{"compound": "Ru6Pa2P", "space_group": "Fm-3m", "method": "r2SCAN", "ratio of absorption cross-section to particle volume for a small sphere suspended in water at wavelengths of 400 to 700 nm [μm²/μm³]": 8.7, "ratio of absorption cross-section to particle volume for a small sphere suspended in water at wavelengths of 700 to 1350 nm [μm²/μm³]": 4.9}
{"compound": "FeRuZrSi", "space_group": "F-43m", "method": "SevenNet-0 (machine-learned potential)", "lowest zone-centre optic mode frequency (negative when imaginary) [cm-1]": 81.63}
{"compound": "rock-salt rubidium fluoride", "space_group": "Fm-3m", "method": "r2SCAN", "a [Å]": 5.660, "experiment": "a = 5.64 Å (cF8)"}
{"compound": "V2BiNa3O8", "space_group": "P21/c", "method": "r2SCAN", "nearest-neighbour V–O distance [Å]": 1.66, "nearest-neighbour Na–O distance [Å]": 2.30, "nearest-neighbour Bi–O distance [Å]": 2.33}
{"compound": "UCaRbI6", "space_group": "P-31c", "method": "r2SCAN+U", "occupation n_4p per Rb atom": 6.0, "Rb 4p-band center vs. VBM (occupied states) [eV]": -11.22, "occupation n_6d per U atom": 1.8, "occupation n_5f per U atom": 3.2, "U 5f-band center vs. VBM (occupied states) [eV]": -0.07, "occupation n_5p per I atom": 5.5}
{"compound": "RbClO4 (rubidium perchlorate)", "space_group": "Pnma", "system": "electrons in the conduction band", "method": "r2SCAN with spin–orbit coupling", "Seebeck coefficient at 300 K and a carrier concentration of 1e+18 cm⁻³ [uV/K]": -421, "Seebeck coefficient at 300 K and a carrier concentration of 1e+19 cm⁻³ [uV/K]": -229, "Seebeck coefficient at 300 K and a carrier concentration of 1e+20 cm⁻³ [uV/K]": -77}
{"compound": "LaPtPdAl2", "space_group": "P4/nmm", "system": "(100) surface, 6.5 Å film", "method": "HSE12s", "electronic DOS in a window of about ±0.2 eV centered on the Fermi energy [states/eV per atom]": 0.512}
{"compound": "Pt14NbTi", "space_group": "P4/mmm", "method": "r2SCAN", "avg. Bader charge (Ti) [e]": 1.71, "avg. Bader charge (Nb) [e]": 1.76, "avg. Bader charge (Pt) [e]": -0.25}
{"compound": "W3KCl9", "space_group": "P-31m", "method": "r2SCAN+U", "elastic constant C11 [GPa]": 25.8, "elastic constant C12 [GPa]": 9.3, "elastic constant C13 [GPa]": 6.4, "elastic constant C33 [GPa]": 32.2, "elastic constant C44 [GPa]": 5.3, "elastic constant C15 [GPa]": 0.2}
{"compound": "La2Ni4InP3", "space_group": "P-4m2", "method": "r2SCAN", "unscreened plasma energy of the conduction electrons [eV]": 3.65, "minimum unscreened plasma energy over polarizations [eV]": 2.98, "lowest plasmon energy [eV]": 15.42, "solar absorptivity of the opaque material [%]": 50, "visible transmittance T_vis at a film thickness of 10 nm [%]": 31, "spectral width of the hyperbolic regime [eV]": 0.00}
{"compound": "TaAg2CsS4", "space_group": "Ama2", "method": "r2SCAN+rVV10", "magnitude of the Ta quadrupole coupling constant [MHz]": 266, "highest ν_NQR(Ta) [MHz]": 56.5}
{"compound": "SnIrNiSc", "space_group": "F-43m", "method": "r2SCAN", "formation energy [eV atom⁻¹]": -0.61}
{"compound": "Be2Cd3SSe4", "space_group": "R3m", "method": "PBEsol", "hole conductivity effective mass (directional harmonic mean) [mₑ]": 0.332}
{"compound": "KBOF2", "space_group": "P21/c", "system": "sulfur atom occupying a fluorine lattice site (S(F)), 4e (0.09, 0.72, 0.37)", "method": "r2SCAN with HSE06 band edges", "ZPL energy for electron capture by the 0 charge state [eV]": 4.26, "reorganisation energy λ for electron capture by a centre of charge 0 [eV]": 1.37, "mean phonon energy Eph for capture of an electron by the 0 charge state [meV]": 78, "emission peak energy for radiative electron capture in charge state 0 [eV]": 2.89, "spectral width of the emission at T = 300 K (e⁻ capture, initial q = 0) [eV]": 0.81}
{"compound": "rock-salt germanium telluride", "method": "the RPA on formation and cohesion (on r2SCAN's orbitals)", "E_coh (RPA) [eV atom⁻¹]": 3.00, "experiment": "GeTe (R3m): cohesive energy = 589 kJ/mol (heats of formation)"}
{"compound": "CuKAsCl6", "space_group": "C2", "method": "r2SCAN+rVV10 shifted to the HSE06 gap", "principal refractive index at 589 nm (axis inclined 20° to c)": 1.95, "refractive index n along [010] at λ = 589 nm": 2.04, "principal refractive index at 589 nm (26° from a)": 2.05}
{"compound": "Al2MgCaLi2N4", "space_group": "Pc", "method": "an estimate of Ce³⁺'s light (r2SCAN+U ΔSCF and a learned potential's force constants)", "predicted Stokes shift ΔS of the Ce³⁺ activator [eV]": 0.21, "est. emission FWHM per band (Ce³⁺ doublet, 300 K) [meV]": 202}
{"compound": "ordered Mg0.25Zn0.75S0.5Se0.5", "space_group": "Pm", "system": "neutral magnesium-on-zinc antisite defect (Mg(Zn)) (site 3 of 3), 32-atom supercell", "method": "LDA", "theoretical width of the largest electronic gap close to EF [eV]": 1.865, "theoretical energy gap between occupied and unoccupied states [eV]": 1.865}
{"compound": "Ir2NiZr", "space_group": "P4/mmm", "method": "r2SCAN", "CIE 1976 lightness": 79, "CIELAB red-green coordinate a*": 1, "b* coordinate in CIELAB colour space": -6, "colour coordinate C* (CIELAB)": 6}
{"compound": "Rb5LiO2Te", "space_group": "P4/mmm", "system": "O vacancy", "method": "r2SCAN+rVV10 with HSE06 band edges", "remark": "further charges may be stable", "ZPL energy for hole capture by the 0 charge state [eV]": 1.35, "Franck–Condon relaxation energy on hole trapping by the 0 charge state [eV]": 0.34, "mean energy of the phonons coupled to hole capture by a centre of charge 0 [meV]": 27, "Huang–Rhys factor (lower bound) for hole capture in the 0 charge state": 12.3, "classical barrier for nonradiative hole capture in charge state 0 [eV]": 0.76, "PL peak position for radiative hole capture by the 0 charge state [eV]": 1.01}
{"compound": "Cr5B3", "space_group": "I4/mcm", "system": "(101) surface, ending in B over Cr, B and Cr", "method": "r2SCAN", "work function φ [eV]": 4.79, "experiment": "Cr5B3 (I4/mcm): work function = 2.74 eV (298 K)"}
{"compound": "Ra4Ta4O11", "space_group": "P4/mmm", "system": "(001) surface", "method": "r2SCAN", "work function φ [eV]": 1.61}
{"compound": "Ga3Sc9O2", "space_group": "P-3m1", "method": "r2SCAN", "remark": "the magnetic order is undecided", "net magnetization [μB/atom]": 0.25}
{"compound": "Ga3AsS3", "space_group": "Cm", "system": "electrons in the conduction band", "method": "r2SCAN with spin–orbit coupling", "Seebeck coefficient at 900 K and a carrier concentration of 1e+18 cm⁻³ [uV/K]": -507, "Seebeck coefficient at 900 K and a carrier concentration of 1e+19 cm⁻³ [uV/K]": -318, "Seebeck coefficient at 900 K and a carrier concentration of 1e+20 cm⁻³ [uV/K]": -164}
{"compound": "(110)-oriented ordered CdTe0.25Se0.5S0.25 surface", "space_group": "I-42m", "system": "Cd2TeS-terminated, with Cd beneath, from the bulk band edges", "method": "HSE06", "CBM depth below vacuum [eV]": 4.60}
{"compound": "Ti2PtSi2", "space_group": "P4/mbm", "method": "HSE06", "theoretical electronic band gap [eV]": 0.00}
{"compound": "HfCu2Se3", "space_group": "C2/m", "system": "selenium vacancy (V(Se)), 4i site at (0.42, 0, 0.65), under the growth conditions most favorable for the defect", "method": "r2SCAN with HSE06 band edges", "formation energy (charge +2, Fermi level at VBM) [eV]": 1.55, "formation energy (charge +1, Fermi level at VBM) [eV]": 2.50, "formation energy (charge 0, Fermi level at VBM) [eV]": 2.58, "formation energy (charge -1, Fermi level at VBM) [eV]": 4.15}
{"compound": "2H-molybdenum ditelluride", "system": "+2% [0001] uniaxial strain, lateral dimensions fixed", "method": "HSE06", "theoretical smallest valence-to-conduction band gap at the same k-point [eV]": 1.426, "experiment": "MoTe2 (P63/mmc): smallest direct gap = 1.06 eV (roughly, as the A exciton's energy, at an unstated temperature, by spectroscopic ellipsometry, on exfoliated multilayer flakes)"}
{"compound": "(101)-oriented RhMg2Sc surface", "space_group": "I4/mmm", "system": "terminated by half a plane of Mg, with Sc beneath", "method": "r2SCAN", "work function φ [eV]": 3.45}
{"compound": "Cs2Cu2HgCl6", "space_group": "C2/m", "method": "HSE06", "theoretical lowest direct bandgap [eV]": 1.29, "theoretical Eg (with SOC) [eV]": 1.28, "theoretical smallest direct gap including spin–orbit coupling (SOC) [eV]": 1.28}
{"compound": "CoPrSb2", "space_group": "P4/nmm", "method": "r2SCAN", "occupation n_5p per Sb atom": 3.5, "antimony 5p band centre (filled states only, Fermi level at zero) [eV]": -3.15}
{"compound": "Cu4PtRh3", "space_group": "P2/m", "method": "PBEsol+DMFT", "maximum dynamically screened moment of a d shell in the paramagnetic state [μ_B]": 0.205, "maximum short-time (τ = 0) d-shell moment [μ_B]": 1.275, "quasi-particle mass in units of the bare band mass": 1.168}